Computed values

crystal  space group  case  method  remark  result  expt.
NiRhF6  R-3, No. 148  -  HSE06 hybrid DFT  -  magnetic moment 0.38 μB/atom  -
Pd5Cu2Sn  I4/mmm, No. 139  -  r2SCAN meta-GGA  elastically unstable  density 10.9 g/cm³  -
AgAuTe4  P2/c, No. 13  -  r2SCAN+rVV10  -  calculated band gap with spin-orbit coupling 0.00 eV  band gap = 0 eV (metallic, no gap)
CuCdF4  I4/mcm, No. 140  -  r2SCAN shifted to the HSE06 gap  -  refractive index at long wavelengths 1.55; electronic permittivity 2.40; refractive index at 589 nm 1.56; birefringence at long wavelengths 0.026; birefringence at 589 nm 0.028; Abbe number 75  -
SrSbF5  Pbcm, No. 57  p-type conduction  HSE06 + SOC  -  Seebeck coefficient at 600 K (doping 1e+18 per cm³) 728 μV/K; Seebeck coefficient at 600 K (doping 1e+19 per cm³) 530 μV/K; Seebeck coefficient at 600 K (doping 1e+20 per cm³) 333 μV/K; Seebeck coefficient at 600 K (doping 1e+21 per cm³) 152 μV/K  -
KVPO4·H2O  Pmn2_1, No. 31  -  r2SCAN+U shifted to the HSE06 gap  -  onset of direct absorption at 1 per μm 4.70 eV; calculated onset above band gap 1.00 eV; onset of direct absorption at 10 per μm 7.84 eV; direct absorption at 589 nm 0.00 per μm; efficiency of an ideal solar cell 0.5 μm thick by direct absorption 0.0 %  -
Ca2ScGaSe5  Cmc21  -  r2SCAN meta-GGA  -  bulk modulus 47 GPa  -
BaAu2Te2  I4_1/amd, No. 141  -  HSE06 + SOC  -  undoped Seebeck coefficient (a, 900 K) -71 μV/K; undoped Seebeck coefficient (c, 900 K) -767 μV/K  -